Simulation summary

tetragonal CoPtSr₂Si₂ (space group No. 115) by PBEsol → volume per atom 22.6 Å3/atom
hexagonal CrGaLa₃S₇ (space group No. 173) by r2SCAN → mean La Bader volume 20.9 Å³, mean Ga Bader volume 11.8 Å³, mean Cr Bader volume 10.7 Å³, mean S Bader volume 27.1 Å³
Y2Ru4IrB4 (space group Fmmm) by r2SCAN → Fermi-level density of states 0.53 per eV per atom
tetragonal Ni₂Nd₅Sb(102) surface (space group No. 140), spin-paired calculation by r2SCAN → surface formation energy 0.93 J m-2
rhombohedral InCs₂SbI₆ (space group No. 148) by r2SCAN+rVV10 → plasmonic quality factor −ε1/ε2 at 633 nm 0.14, absorptance averaged over the solar spectrum in the opaque limit 66 %, VLT (10 nm film) 66 %, hyperbolic bandwidth 0.00 eV, average imaginary part of the interband relative permittivity (800–2500 nm) 8.3
monoclinic NaC₂N₃ (space group No. 14) by r2SCAN → E_above_hull 37 meV/atom, E_coh 5.32 eV per atom, theoretical density 1.98 g/cm^3
orthorhombic SnSc₄SbO (space group No. 63) by r2SCAN → imaginary part of the interband dielectric function at 0.5 eV 55, imaginary part of the interband dielectric function at 0.75 eV 26, imaginary part of the interband dielectric function at 1 eV 13, imaginary part of the interband dielectric function at 1.25 eV 13, imaginary part of the interband dielectric function at 1.5 eV 12, imaginary part of the interband dielectric function at 2 eV 11
LiMgVO4 (space group Cmcm) by B3LYP → calculated smallest valence-to-conduction band separation at the same k-point 5.56 eV [experiment: band gap 3.43 eV (powder, UV-Vis diffuse reflectance)]
monoclinic Sr₂I₃Cl (space group No. 12) by r2SCAN+rVV10 → E_above_hull 28 meV/atom, E_coh 3.77 eV per atom, theoretical density 4.12 g/cm^3, E_form (SOC) -2.166 eV per atom
triclinic CrAlCa₂F₁₀ (space group No. 2), at 6 GPa by AM05 → calculated band gap 1.78 eV
hexagonal Zr₄AsN₂S (space group No. 187) by r2SCAN → real part of the dielectric constant at a wavelength of 633 nm -2.5, Im(ε) at 633 nm 19
monoclinic Pt₂Rb₄S₂TeSe (space group No. 8) by PBEsol → frequency of the lowest Γ-point optical mode (negative values denote imaginary frequencies) 44.20 1/cm
orthorhombic CuHo₂SrO₅ (space group No. 62) by r2SCAN → n-type DOS effective mass 12 mₑ, NC (300 K) 1.1e+21 cm⁻³, splitting between the lowest CB and the next like-spin CB 0.00 eV, hole eff. mass 14 mₑ, hole density-of-states effective mass 14 mₑ, hole effective density of states (Nv) at 300 K 1.3e+21 cm⁻³
tetragonal AlGa₄N₅ (space group No. 119) by r2SCAN → magnetization M 0.00 μ_B/atom
rhombohedral Ir₈La₃Ca (space group No. 160) by r2SCAN → hyperbolic bandwidth 0.00 eV, average imaginary part of the interband relative permittivity (800–2500 nm) 62
Hf2TiN2 (space group C2/m) by r2SCAN → phonon-limited resistivity along the most conductive direction at 300 K 25.85 μΩ·cm